| Compound | Symmetry | System | Method | Result | lab value |
|---|---|---|---|---|---|
| BN | F-43m, no. 216 | +2.25% [110]/[001] shear strain | sX-LDA | theoretical lowest direct band-gap energy E_dir 10.17 eV | BN (hexagonal (layered), P63/mmc): smallest direct gap 6.42 eV (film, 300 K, photocurrent excitation spectroscopy) |
| SiSSe | Ima2, no. 46 | 8 GPa | DD-r2SCANH | theoretical lowest direct band-gap energy E_dir 3.475 eV | - |
| TlOBr | Pmmn | - | GW (G₀W₀@PBEsol) | theoretical lowest direct band-gap energy E_dir 1.606 eV | - |
| Na2ZnPH | P21/m, no. 11 | (100) surface, 12.0 Å thick | HSE12 | theoretical lowest direct band-gap energy E_dir 1.762 eV | - |
| Pb4CdS2Se3 | R3m | at 4 GPa | r²SCAN | theoretical lowest direct band-gap energy E_dir 0.677 eV | - |
| B-V2O5 | - | - | LDA | theoretical lowest direct band-gap energy E_dir 1.458 eV | V2O5 (Pmmn): smallest direct gap 2.3 eV (powder, diffuse reflectance) |
| Hg2Zn4S3Se3 | P3m1 | -1% uniaxial strain along [0001] | HSE06 | theoretical lowest direct band-gap energy E_dir 1.536 eV; strain energy per atom 0.689 meV atom⁻¹; applied uniaxial stress (σ > 0 for tension) -0.932 GPa | - |
| ZnGaSiN3 | Cc, no. 9 | - | PBEsol | theoretical lowest direct band-gap energy E_dir 3.018 eV | - |
| In2Ga6Se7S | P3m1, no. 156 | -0.5% biaxial strain parallel to (0001) | r2SCAN+D4 | theoretical lowest direct band-gap energy E_dir 1.294 eV | - |
| Fe2Si8As3P5 | P1, no. 1 | P1-ordered, unlike-pair fraction 58% | LDA | theoretical lowest direct band-gap energy E_dir 1.142 eV | - |
| Cd2Be2SeTe3 | P3m1 | - | HSE06 | theoretical lowest direct band-gap energy E_dir 1.514 eV | - |
| Ga2AlN3 | I-4m2, no. 119 | (110)-plane biaxial strain: -2.25%, cell clamped out of plane | DD-RSH-CAM | theoretical lowest direct band-gap energy E_dir 4.701 eV | Ga2AlN3 (alloy, P63mc): band gap 4.09 eV (film, photoluminescence peak) |
| K2AgIrCl6 | P-3m1 | +0.5% uniaxial strain along [1-100] | rSCAN | theoretical lowest direct band-gap energy E_dir 2.362 eV | - |
| Mg2Cd3SeTe4 | R3m, no. 160 | - | LDA | theoretical lowest direct band-gap energy E_dir 0.540 eV | - |
| Sn2Cd4Se3Te3 | Cm, no. 8 | - | CAM-B3LYP | theoretical lowest direct band-gap energy E_dir 3.752 eV | - |
| GaAlPAs | Pmm2, no. 25 | - | QSGW | theoretical lowest direct band-gap energy E_dir 2.301 eV | - |
| Ga5P3As2 | I-4m2, no. 119 | keeping the In5P3As2 lattice | HSE06 | theoretical lowest direct band-gap energy E_dir 0.204 eV | GaP0.6As0.4 (alloy, F-43m): smallest direct gap 2.16 eV (polycrystal, 1e+17 carriers per cm³, 300 K, electroreflectance) |
| Cs2BaTe2 | Ibam | on the lattice of Cs2PbTe2 | PBEsol | theoretical lowest direct band-gap energy E_dir 2.063 eV | - |
| In2HfO5 | Cmcm, no. 63 | (001) surface, 5.4 Å thick | MVS | theoretical lowest direct band-gap energy E_dir 2.415 eV | - |
| K2Li2TiSe4 | C2/m, no. 12 | - | HSE06 | theoretical lowest direct band-gap energy E_dir 1.071 eV | - |
| zinc-blende InP | F-43m, no. 216 | +1.2% [110]/[001] shear strain | HSE06 | theoretical lowest direct band-gap energy E_dir 1.351 eV | unstrained InP (F-43m): band gap 1.35 eV (300 K) |
| NaGeO6I | P312, no. 149 | -3% biaxial strain parallel to (0001) | TASK | theoretical lowest direct band-gap energy E_dir 4.979 eV | - |
| C3H12AlN | R3m | +3.6% biaxial strain in the (11-20) plane, other dimensions held | LDA | theoretical lowest direct band-gap energy E_dir 5.102 eV | - |
| AgIn2PSe2 | I-4m2, no. 119 | (100) surface, 4.2 Å thick | PBEsol | theoretical lowest direct band-gap energy E_dir 0.337 eV | - |